First-principles data

## tetragonal Ba2MnPd3As4 (#115)
DFT (r2SCAN) results
energy above the hull (EAH): 33 meV/atom
E_coh per atom: 3.96 eV/atom
electronic density of states at the Fermi level N(E_F): 0.40 per eV per atom
band-structure Sommerfeld coefficient γ_band: 9.4 mJ/(mol K²)
volumetric mass density: 7.36 g cm⁻³

## hexagonal BiPt2Te2 (#194)
r²SCAN+rVV10 results
energy above the hull (EAH): 53 meV/atom
E_coh per atom: 4.28 eV/atom
electronic density of states at the Fermi level N(E_F): 0.41 per eV per atom
band-structure Sommerfeld coefficient γ_band: 4.85 mJ/(mol K²)
volumetric mass density: 11.79 g cm⁻³
formation energy per atom including spin-orbit coupling: -0.258 eV/atom

## rhombohedral Hf2V3Mo (#166)
DFT (r2SCAN) results
energy above the hull (EAH): 0.0 meV/atom
E_coh per atom: 5.47 eV/atom
electronic density of states at the Fermi level N(E_F): 1.30 per eV per atom
band-structure Sommerfeld coefficient γ_band: 18.36 mJ/(mol K²)
volumetric mass density: 10.11 g cm⁻³
formation energy per atom including spin-orbit coupling: -0.081 eV/atom

## tetragonal Ba2Mg4InSn3 (#115)
DFT (r2SCAN) results
energy above the hull (EAH): 1 meV/atom
E_coh per atom: 2.86 eV/atom
electronic density of states at the Fermi level N(E_F): 0.29 per eV per atom
band-structure Sommerfeld coefficient γ_band: 6.9 mJ/(mol K²)
volumetric mass density: 4.79 g cm⁻³
formation energy per atom including spin-orbit coupling: -0.548 eV/atom

## orthorhombic RuIr3O8 (#71)
DFT (r2SCAN) results
energy above the hull (EAH): 0.0 meV/atom
E_coh per atom: 5.22 eV/atom
electronic density of states at the Fermi level N(E_F): 0.42 per eV per atom
band-structure Sommerfeld coefficient γ_band: 11.9 mJ/(mol K²)
volumetric mass density: 10.55 g cm⁻³
formation energy per atom including spin-orbit coupling: -1.042 eV/atom

## monoclinic copper antimony diselenide (CuSbSe2) (#8)
r²SCAN+rVV10 results
energy above the hull (EAH): 115 meV/atom
E_coh per atom: 3.21 eV/atom
electronic density of states at the Fermi level N(E_F): 0.10 per eV per atom
band-structure Sommerfeld coefficient γ_band: 0.96 mJ/(mol K²)
volumetric mass density: 5.41 g cm⁻³
formation energy per atom including spin-orbit coupling: -0.127 eV/atom
measured: CuSbSe2 (Pnma): formation enthalpy = -98.49 kJ/mol, or -0.2552 eV/atom (powder, 298 K, EMF)

## rhombohedral Na3Cd3OsO8 (#166)
DFT (r2SCAN) results
energy above the hull (EAH): 44 meV/atom
E_coh per atom: 3.88 eV/atom
electronic density of states at the Fermi level N(E_F): 0.32 per eV per atom
band-structure Sommerfeld coefficient γ_band: 11.2 mJ/(mol K²)
volumetric mass density: 5.88 g cm⁻³
formation energy per atom including spin-orbit coupling: -1.393 eV/atom

## hexagonal ScCo3Ge2 (#191)
DFT (r2SCAN) results
energy above the hull (EAH): 111 meV/atom
E_coh per atom: 4.61 eV/atom
electronic density of states at the Fermi level N(E_F): 0.45 per eV per atom
band-structure Sommerfeld coefficient γ_band: 6.36 mJ/(mol K²)
volumetric mass density: 7.41 g cm⁻³

## tetragonal YCr4C4 (#87)
DFT (r2SCAN) results
energy above the hull (EAH): 0.0 meV/atom
E_coh per atom: 5.57 eV/atom
electronic density of states at the Fermi level N(E_F): 0.55 per eV per atom
band-structure Sommerfeld coefficient γ_band: 11.61 mJ/(mol K²)
volumetric mass density: 5.89 g cm⁻³

## monoclinic Tl3Ce2VSe6 (#12)
r²SCAN+rVV10 results
energy above the hull (EAH): 48 meV/atom
E_coh per atom: 4.34 eV/atom
electronic density of states at the Fermi level N(E_F): 1.05 per eV per atom
band-structure Sommerfeld coefficient γ_band: 29.6 mJ/(mol K²)
volumetric mass density: 6.97 g cm⁻³
formation energy per atom including spin-orbit coupling: -1.234 eV/atom

## SrZnSb2 (P4/nmm)
r²SCAN+rVV10 results
energy above the hull (EAH): 0.0 meV/atom
E_coh per atom: 2.99 eV/atom
electronic density of states at the Fermi level N(E_F): 0.13 per eV per atom
band-structure Sommerfeld coefficient γ_band: 1.20 mJ/(mol K²)
volumetric mass density: 6.00 g cm⁻³
formation energy per atom including spin-orbit coupling: -0.688 eV/atom

## tetragonal VPd14Ga (#123)
DFT (r2SCAN) results
energy above the hull (EAH): 29 meV/atom
E_coh per atom: 4.26 eV/atom
electronic density of states at the Fermi level N(E_F): 1.07 per eV per atom
band-structure Sommerfeld coefficient γ_band: 40.5 mJ/(mol K²)
volumetric mass density: 11.34 g cm⁻³

## LaV4Fe8 (I4/mmm)
DFT (r2SCAN) results
energy above the hull (EAH): 133 meV/atom
E_coh per atom: 4.59 eV/atom
electronic density of states at the Fermi level N(E_F): 0.46 per eV per atom
band-structure Sommerfeld coefficient γ_band: 14.0 mJ/(mol K²)
volumetric mass density: 7.20 g cm⁻³

## tetragonal Sc3RuAl2 (#123)
DFT (r2SCAN) results
energy above the hull (EAH): 0.0 meV/atom
E_coh per atom: 4.85 eV/atom
electronic density of states at the Fermi level N(E_F): 0.32 per eV per atom
band-structure Sommerfeld coefficient γ_band: 4.44 mJ/(mol K²)
volumetric mass density: 4.39 g cm⁻³

## Pd9CuAl2 (P4/mmm)
DFT (r2SCAN) results
energy above the hull (EAH): 63 meV/atom
E_coh per atom: 4.42 eV/atom
electronic density of states at the Fermi level N(E_F): 0.90 per eV per atom
band-structure Sommerfeld coefficient γ_band: 25.6 mJ/(mol K²)
volumetric mass density: 10.34 g cm⁻³

## B2 AuCd (#221)
DFT (r2SCAN) results
energy above the hull (EAH): 5 meV/atom
E_coh per atom: 2.46 eV/atom
electronic density of states at the Fermi level N(E_F): 0.24 per eV per atom
band-structure Sommerfeld coefficient γ_band: 1.14 mJ/(mol K²)
volumetric mass density: 13.64 g cm⁻³
formation energy per atom including spin-orbit coupling: -0.201 eV/atom
measured: formation enthalpy = -37.8 kJ/mol, or -0.196 eV/atom; AuCd (trigonal, P31m): density = 14.02 g/cm³ (298 K, X-ray density, X-ray diffraction)